Calculated properties

A bromine-on-sulfur substitution (site 1 of 3) in monoclinic LiBa2GaS4 [P2_1/m] (1 in 16) was studied in DFT (PBEsol), where its calculated largest energy gap near the Fermi level equals 1.264 eV and its calculated occupied-unoccupied gap equals 0.152 eV. In the lab, undoped LiBa2GaS4 (P21/m) shows a band gap of 3.54 eV (diffuse reflectance).
A tellurium-on-selenium substitution in trigonal Th2N2Se [P-3m1] (1 in 6) was studied in mBEEF, where its calculated largest energy gap near the Fermi level equals 1.828 eV and its calculated occupied-unoccupied gap equals 1.828 eV.